Calculations on Cs2KMoCl6 (space group Fm-3m) with r²SCAN+U+rVV10 yield an E_form of -1.96 eV per atom.

Calculations on Sc4CSe2S (space group Cmmm) with PET-MAD-S 1.6 (machine-learned potential) yield an E_form of -1.66 eV per atom.

With r2SCAN, we obtain for CsSbS2 (space group R3m) an E_form of -0.76 eV per atom.

With r²SCAN+rVV10, we obtain for C26H28O2S4 (space group P-1) an E_form of -0.10 eV per atom.

Calculations on TaCoNiPt (space group Pmmm) with r2SCAN yield an E_form of -0.39 eV per atom.

Experimentally, Cu2GeS3 (Cc) has a formation enthalpy of -0.369 eV per atom (by electromotive force measurements). With r2SCAN, we obtain for Cu2GeS3 (space group Fdd2) an E_form of -0.41 eV per atom.

Calculations on C13H15ClINO2 (space group P-1) with r²SCAN+rVV10 yield an E_form of -0.23 eV per atom.

Calculations on Sc3Ag2 (space group P4/mmm) with r2SCAN yield an E_form of -0.20 eV per atom.

Calculations on PtSnO3(CO3) (space group P1) with r²SCAN+rVV10 yield an E_form of -1.14 eV per atom.

Calculations on mullite-type Bi2Fe4O9 with r2SCAN yield an E_form of -1.55 eV per atom.

With r²SCAN+rVV10, we obtain for SrTiGeO5 (space group P2_1/c) an E_form of -2.92 eV per atom.

With r²SCAN+rVV10, we obtain for Li2SnBr6 (space group R-3) an E_form of -1.21 eV per atom.

Calculations on YInS3 (space group P2_1/m) with r²SCAN+rVV10 yield an E_form of -1.52 eV per atom.

Experimentally, MgAl2O4 (spinel, Fd-3m) has a formation enthalpy of -2299.9 kJ/mol. Calculations on MgAl2O4 (space group Imma) with r2SCAN yield an E_form of -3.21 eV per atom.

With r2SCAN, we obtain for ZrTiSi (space group P4/nmm) (1 + 1 superlattice) an E_form of -0.46 eV per atom.

Calculations on AlGe (space group Cm) with LAK (remark: doubtful: it includes the strain energy of another functional's geometry) yield an E_form of 0.18 eV per atom.